Within PET-OMAD-S (machine-learned potential), SrGa₂Al₄ in Cmmm is found to have a formation energy of -0.22 eV/atom.
Within DFT (r2SCAN), Y₄MgRh₅ in P4/mmm is found to have an interband ε2 (0.5 eV) of 77, an interband ε2 (0.75 eV) of 43, an interband ε2 (1 eV) of 34, an interband ε2 (1.25 eV) of 22, an interband ε2 (1.5 eV) of 16 and an interband ε2 (2 eV) of 11.
Within DFT (r2SCAN), HfGeSi in Cmcm (remark: metallic, and in good metals electrons carry most of the heat) is found to have an electronic thermal conductivity by Wiedemann Franz at 300 K of 37 W/(m K), a bulk over shear modulus of 1.47, a longitudinal sound speed of 5.18 km/s, a transverse sound speed of 3.09 km/s, a mean sound speed of 3.42 km/s, a Debye temperature of 396 K and a minimum lattice thermal conductivity of 0.95 W/(m K).
Within BLYP, RbScGeCl₆ in P312 (-2.25% (101̄0) biaxial strain) is found to have a calculated band gap of 3.21 eV.
SnO (stannous oxide) in Pmn2₁ (+1.2% shear, axes [100] and [001]) was studied in r2SCAN+rVV10 (remark: without LO-TO splitting), where its highest zone-center phonon equals 527 cm-1.
Within DFT (LDA), In₃GaP₂As₂ in Amm2 is found to have a calculated band gap of 0.00 eV.
Within r2SCAN+rVV10 with HSE06 band edges, Fm-3m Ir(111) on R-3c Al2O3(0001) (remark: this method failed a lab check: a barrier's change between two metals on one substrate) is found to have an electron barrier of 4.40 eV and a hole barrier of 3.80 eV.
Within r2SCAN+U+rVV10 shifted to the HSE06 gap, Cs₂GaTiBr₆ in Immm is found to have a direct absorption at 589 nm of 0.00 per μm and an efficiency of an ideal solar cell 0.5 μm thick by direct absorption of 11.1 %.
Within DFT (r2SCAN), Ga2O3 in Ia-3 is found to have a lowest optical phonon at the zone centre (negative if imaginary) of 144.7 cm⁻¹, a mean electronic relative permittivity of 3.919, a long-wavelength refractive index (mean over directions) of 1.980 and a birefringence (extraordinary less ordinary index) of 0.000. Measurements on Ga2O3 (β, C2/m) find an electronic permittivity of 3.57 and a refractive index of 1.95 (at 800 nm, approximate, anisotropy very small).
Mg₂AlGe in P2₁/m was studied in DFT (r2SCAN), where its mean interband ε2 from 800 to 2500 nm equals 33.
the B2 NdCd (100)/cubic BaO (100) interface, lattice match 2 was studied in r2SCAN+rVV10, where its shortest distance across equals 2.19 Å and its interface dipole equals 3.00 eV.
Within DFT (r2SCAN), the ZrOs/SiGe (110) metal-semiconductor junction is found to have an interface energy of 0.33 J/m².
rocksalt lead(II) selenide in Fm3̄m was studied in WC, where its calculated band gap equals 0.32 eV. In the lab, PbSe (Fm-3m) shows a band gap of 0.28 eV (300 K).
Within DFT (r2SCAN), W₂Mo in I4/mmm is found to have an absorption of a small sphere in water (400 to 700 nm) of 9.7 μm²/μm³ and an absorption of a small sphere in water (700 to 1350 nm) of 5.3 μm²/μm³.
Rb2PrCl5 in Pnma was studied in r2SCAN+rVV10, where its nearest neighbours (Pr–Cl) equals 2.78 Å and its nearest neighbours (Rb–Cl) equals 3.23 Å.
Co5Ni3Fe2 in Amm2 (on the lattice of Co5Ni3Pt2) was studied in DFT (PBEsol), where its magnetic moment equals 1.52 μB/atom.
Ag2Au9Zn4 in P-3m1 was studied in DFT (r2SCAN), where its unscreened plasma energy of free electrons equals 7.06 eV, its least unscreened plasma energy over polarisations equals 6.41 eV, its plasmonic quality −ε1/ε2 at 633 nm equals 2.1, its sunlight absorbed by an opaque piece equals 17 %, its daylight through a 10 nm film equals 37 % and its width of hyperbolic range equals 0.00 eV.
CoNi₃S₄ in P4̄3m was studied in DFT (r2SCAN), where its density of states within about 0.2 eV of the Fermi level equals 0.583 states/eV per atom, its spin polarisation near the Fermi level equals 52.33 % and its largest spin moment on one atom equals 1.483 μB.
SrAu₂S₄ in I4₁/a was studied in DFT (r2SCAN), where its mean longitudinal polar phonon equals 19 meV.
Au2SbTe2 in P-3m1 was studied in r2SCAN+rVV10, where its electrons per atom (filled shells, Te 5s) equals 1.9, its band centre from the Fermi level (filled shells, Te 5s) equals -11.30 eV, its electrons per atom (filled shells, Te 5p) equals 4.3 and its band centre from the Fermi level (filled shells, Te 5p) equals -2.87 eV.
Within DFT (r2SCAN), YBiMoO₆ in P3̄1c is found to have an electron density of states mass of 1.9 m_e, an effective density of conduction states at 300 K of 6.5e+19 per cm³, a distance to the next conduction band of 0.49 eV, a hole mass of 0.56 m_e, a hole density of states mass of 0.55 m_e and an effective density of valence states at 300 K of 1e+19 per cm³.
Within r2SCAN+rVV10, the trigonal SiO₂ (101̄0)/rhombohedral NdAlO₃ (101̄4) interface is found to have a shortest distance across of 1.59 Å.
A sheet of BiOI (+1.5% biaxial strain in its plane) was studied in DFT (r2SCAN), where its electron effective mass equals 0.19 m_e.
V₂Se₃Te in R3m was studied in DFT (LDA), where its density of states within about 0.2 eV of the Fermi level equals 0.486 states/eV per atom, its spin polarisation near the Fermi level equals -52.06 % and its largest spin moment on one atom equals 0.930 μB.
Within r2SCAN+rVV10, C₁₂H₁₀N₂ in Pc is found to have a mean Bader basin volume (C) of 10.4 Å³, a mean Bader basin volume (H) of 6.5 Å³ and a mean Bader basin volume (N) of 17.2 Å³.
spinel zinc gallate in Fd3̄m (-1% [111] uniaxial strain) was studied in DFT (PBEsol), where its lowest optical phonon at the zone centre (negative if imaginary) equals 126.1 cm⁻¹, its mean electronic relative permittivity equals 4.237, its long-wavelength refractive index (mean over directions) equals 2.058 and its birefringence (extraordinary less ordinary index) equals -0.009. Measurements on unstrained ZnGa2O4 (Fd-3m) find an electronic permittivity of 3.78 (single crystal, infrared ellipsometry). Measurements on unstrained ZnGa2O4 (spinel, Fd-3m) find a refractive index of 2.074 (single crystal, at 300 nm, ellipsometry).
Ba₃Pd₄Bi₂ in C2/m was studied in r2SCAN+rVV10, where its bulk modulus equals 56 GPa.
Within DFT (r2SCAN), Sr3LaRhO6 in R-3c (at 300 K) is found to have a cubic forces at classical thermal displacements percent of harmonic of 15, a four phonon percent of heat carrying phonons scattering of 5 and a tunnelling percent of conductivity of 12.
FrPtO₂ in Cmcm was studied in DFT (r2SCAN), where its volume equals 26.1 Å³/atom.
the La₀.₆Ca₀.₄O₁.₃–Ge interface was studied in DFT (r2SCAN) (remark: a learned potential made the glass; this method failed its lab check), where its insulator density equals 4.748 g/cm³ and its insulator's optical permittivity equals 3.702.
Within DFT (r2SCAN), PrNdF₆ in C2 is found to have a formation energy of -4.45 eV/atom.
Within DFT (r2SCAN), PbO (lead monoxide) in P2₁2₁2₁ is found to have an electrons per atom (filled shells, Pb 6s) of 1.7, a band centre from the valence band top (filled shells, Pb 6s) of -5.95 eV, an electrons per atom (filled shells, Pb 6p) of 1.2, a band centre from the valence band top (filled shells, Pb 6p) of -2.51 eV, an electrons per atom (filled shells, O 2p) of 4.9 and a band centre from the valence band top (filled shells, O 2p) of -2.20 eV.